Simulation summary

Crystal	Space group	Case	Method	Atomic volume [Å^3/atom]	experiment
trigonal Nd2H2I3Br	P3m1	-	r2SCAN+rVV10	27.3	-
hexagonal Hf4C2TeSe	P-6m2	-	HSE06 hybrid DFT	16.6	-
NaLiMnS2	Cm	-	PET-OMat-S (machine-learned potential)	19.4	-
tetragonal Ag2CaSnSe4	I-42m	-	HSE06 hybrid DFT	29.7	-
monoclinic Ba2TiO4	P21/c	-	r2SCAN meta-GGA	17.8	volume = 17.65 Å³/atom (diffraction)
monoclinic Cs3Br3F	C2/m	-	r2SCAN+rVV10	39.5	-
triclinic Sc2TeSe3	P1	biaxial ε_∥ = -1.5%, (010) plane	PET-OMat-S (machine-learned potential)	26.0	-
Cd5Ag	P-6m2	-	PET-OMAD-S (machine-learned potential)	19.7	-
monoclinic Ac2OS2	P21/c	-	r2SCAN meta-GGA	25.2	-
monoclinic C3H8NO6PZn	P21/c	-	r2SCAN+rVV10	8.9	volume = 9.24 Å³/atom (297 K, diffraction)
SrPb4SeS4	Imm2	-	BEEF-vdW	28.5	-
orthorhombic LiPaSn2S5	Cmc21	-	r2SCAN+rVV10	24.4	-
monoclinic La4SnTe4	C2/m	-	PET-OMAD-S (machine-learned potential)	38.4	-
defect chalcopyrite CoGa2S4	-	-	r2SCAN meta-GGA	20.7	-
orthorhombic Ga2Al2As3Sb	Cmm2	-	DFT (PBEsol)	24.3	-
rhombohedral In6PAs5	R3	-	PET-MAD-S 1.6 (machine-learned potential)	27.9	-
RuMo8S15	Cm	-	r2SCAN+rVV10	17.6	-
orthorhombic Ag2Al	Immm	-	SevenNet-l3i5 (machine-learned potential)	17.0	-
Ti2TaAl5	I4/mmm	-	r2SCAN meta-GGA	15.8	-
MgCdSi2P4	I-4	-1.2% biaxial strain in the (001) plane	DFT-LDA	20.4	-
Al4S4BrClI2	P1	-	vdW-DF2	30.6	-
hexagonal SrPtPb	P-6m2	-	r2SCAN meta-GGA	27.3	-
NO2	P-1	-	rev-vdW-DF2	12.9	NO2 (P21/c): volume = 13.54 Å³/atom (228 K, diffraction)
D022 NbAl3	-	-	BLYP	16.5	-